Calculated properties

## C40 TiSi2 (P6222, #180)
r2SCAN results
superconducting gap Δ: 0.019 meV
λL: 45 nm
SC coherence length (ξ): 4900 nm
electronic specific heat coefficient γ including electron-phonon enhancement: 3.7 mJ/(K² mol of formula units)
Fermi-level density of states g(EF) summed over spin: 0.39 per eV per atom
unscreened plasma energy ħω_pl: 5.0 eV
measured: TiSi2 (Fddd): plasma energy 4.2 eV (optical); TiSi2 (face-centred orthorhombic, Fddd): Sommerfeld coefficient 3.36 mJ/(mol K²) (single crystal, low-temperature heat capacity)

## tetragonal PtLaGe (I41md, #109)
PBEsol+SOC results
superconducting gap Δ: 0.69 meV
spread in the pairing gap Δ: 47 %
λL: 93 nm
SC coherence length (ξ): 57 nm
electronic specific heat coefficient γ including electron-phonon enhancement: 7.8 mJ/(K² mol of formula units)
Fermi-level density of states g(EF) summed over spin: 0.59 per eV per atom
measured: Sommerfeld coefficient 7.11 mJ/(mol K²) (from 3.2 to 7.7 K, by heat capacity, on a polycrystal)

## beta-WB (Cmcm, #63)
PBEsol+SOC results
superconducting gap Δ: 0.91 meV
spread in the pairing gap Δ: 46 %
λL: 36 nm
SC coherence length (ξ): 95 nm
electronic specific heat coefficient γ including electron-phonon enhancement: 3.3 mJ/(K² mol of formula units)
Fermi-level density of states g(EF) summed over spin: 0.42 per eV per atom
measured: WB (I41/amd): Sommerfeld coefficient 2.12 mJ/(mol K²)

## 1T-NiTe2
r2SCAN results
superconducting gap Δ: 0.077 meV
λL: 51 nm
SC coherence length (ξ): 1200 nm
electronic specific heat coefficient γ including electron-phonon enhancement: 5.1 mJ/(K² mol of formula units)
Fermi-level density of states g(EF) summed over spin: 0.49 per eV per atom
unscreened plasma energy ħω_pl: 4.7 eV
measured: Sommerfeld coefficient 5.7 mJ/(mol K²) (at low temperatures, from the heat capacity, on a single crystal)

## rhombohedral Sn4As3 (R-3m, #166)
PBEsol+SOC results
superconducting gap Δ: 0.084 meV
λL: 44 nm
SC coherence length (ξ): 1600 nm
electronic specific heat coefficient γ including electron-phonon enhancement: 7.4 mJ/(K² mol of formula units)
Fermi-level density of states g(EF) summed over spin: 0.31 per eV per atom
unscreened plasma energy ħω_pl: 5.4 eV
measured: Sommerfeld coefficient 6.657 mJ/(mol K²) (in a structure assigned to a non-centrosymmetric group, from 0.37 to 2 K, by heat capacity, on a single crystal)

## hexagonal TaSnS2 (P63/mmc, #194)
PBEsol+SOC results
superconducting gap Δ: 0.14 meV
spread in the pairing gap Δ: 120 %
λL: 55 nm
SC coherence length (ξ): 660 nm
electronic specific heat coefficient γ including electron-phonon enhancement: 4.7 mJ/(K² mol of formula units)
Fermi-level density of states g(EF) summed over spin: 0.33 per eV per atom
measured: Sommerfeld coefficient 4.44 mJ/(mol K²) (at a low temperature, from the heat capacity, on a single crystal)

## rocksalt ZrN (Fm-3m, #225)
r2SCAN results
superconducting gap Δ: 2.2 meV
spread in the pairing gap Δ: 46 %
λL: 30 nm
SC coherence length (ξ): 56 nm
electronic specific heat coefficient γ including electron-phonon enhancement: 2.8 mJ/(K² mol of formula units)
Fermi-level density of states g(EF) summed over spin: 0.32 per eV per atom
measured: Sommerfeld coefficient 2.66 mJ/(mol K²) (nearly stoichiometric composition)

## CaF2-type CoSi2
r2SCAN results
superconducting gap Δ: 0.060 meV
λL: 36 nm
SC coherence length (ξ): 2000 nm
electronic specific heat coefficient γ including electron-phonon enhancement: 3.1 mJ/(K² mol of formula units)
Fermi-level density of states g(EF) summed over spin: 0.32 per eV per atom
unscreened plasma energy ħω_pl: 6.6 eV
measured: Sommerfeld coefficient 3.69 mJ/(mol K²) (low-temperature specific heat), plasma energy 5.8 eV (optical)

## cubic PtSbS (P213, #198)
PBEsol+SOC results
superconducting gap Δ: 0.35 meV
spread in the pairing gap Δ: 54 %
λL: 91 nm
SC coherence length (ξ): 130 nm
electronic specific heat coefficient γ including electron-phonon enhancement: 5.6 mJ/(K² mol of formula units)
Fermi-level density of states g(EF) summed over spin: 0.50 per eV per atom
measured: Sommerfeld coefficient 4.23 mJ/(mol K²) (from 2 to 4.5 K, from the heat capacity, on a polycrystal)

## cubic Laves phase Al2La (Fd-3m, #227)
r2SCAN results
superconducting gap Δ: 0.48 meV
spread in the pairing gap Δ: 21 %
λL: 67 nm
SC coherence length (ξ): 120 nm
electronic specific heat coefficient γ including electron-phonon enhancement: 7.0 mJ/(K² mol of formula units)
Fermi-level density of states g(EF) summed over spin: 0.60 per eV per atom
measured: Sommerfeld coefficient 11.01 mJ/(mol K²) (cubic Laves, specific heat)

## alpha-MoB
r2SCAN results
superconducting gap Δ: 0.099 meV
λL: 42 nm
SC coherence length (ξ): 950 nm
electronic specific heat coefficient γ including electron-phonon enhancement: 2.0 mJ/(K² mol of formula units)
Fermi-level density of states g(EF) summed over spin: 0.31 per eV per atom
unscreened plasma energy ħω_pl: 5.6 eV
measured: MoB (phase not stated): Sommerfeld coefficient 2.32 mJ/(mol K²)

## hcp Zn (P63/mmc)
r2SCAN results
superconducting gap Δ: 0.073 meV
λL: 26 nm
SC coherence length (ξ): 3100 nm
electronic specific heat coefficient γ including electron-phonon enhancement: 0.65 mJ/(K² mol of formula units)
Fermi-level density of states g(EF) summed over spin: 0.19 per eV per atom
unscreened plasma energy ħω_pl: 9.3 eV
measured: Sommerfeld coefficient 0.64 mJ/(mol K²) (low-temperature specific heat), plasma energy 10 eV

## α-Ti3SiC2
r2SCAN results
superconducting gap Δ: 0.060 meV
λL: 54 nm
SC coherence length (ξ): 1200 nm
electronic specific heat coefficient γ including electron-phonon enhancement: 7.2 mJ/(K² mol of formula units)
Fermi-level density of states g(EF) summed over spin: 0.37 per eV per atom
unscreened plasma energy ħω_pl: 4.3 eV
measured: Sommerfeld coefficient 5.208 mJ/(mol K²)

## kotulskite (PdTe)
r2SCAN results
superconducting gap Δ: 0.63 meV
spread in the pairing gap Δ: 37 %
λL: 46 nm
SC coherence length (ξ): 110 nm
electronic specific heat coefficient γ including electron-phonon enhancement: 6.2 mJ/(K² mol of formula units)
Fermi-level density of states g(EF) summed over spin: 0.73 per eV per atom
measured: Sommerfeld coefficient 6.3 mJ/(mol K²) (below 10 K, from the heat capacity, on a polycrystal)

## LaMg2 (P63/mmc)
r2SCAN results
superconducting gap Δ: 0.53 meV
spread in the pairing gap Δ: 23 %
λL: 110 nm
SC coherence length (ξ): 56 nm
electronic specific heat coefficient γ including electron-phonon enhancement: 13 mJ/(K² mol of formula units)
Fermi-level density of states g(EF) summed over spin: 0.99 per eV per atom
measured: LaMg2 (Fd-3m): Sommerfeld coefficient 12.69 mJ/(mol K²)